Compound & Space group & System & Theory & Result & experiment \\
\hline
Sc₀.₇₅Ti₀.₂₅Au₄ & No. 87 & statistically disordered mixed crystal & r²SCAN & average volume per atom 18 Å³ per atom & - \\
Pt₃Cr & No. 139 & ferromagnetic order & PBEsol & total magnetic moment per atom 0.6 μB per atom & Cr0.25Pt0.75 (Pm-3m): saturation moment per atom = 0.63 μB (spontaneous magnetization) \\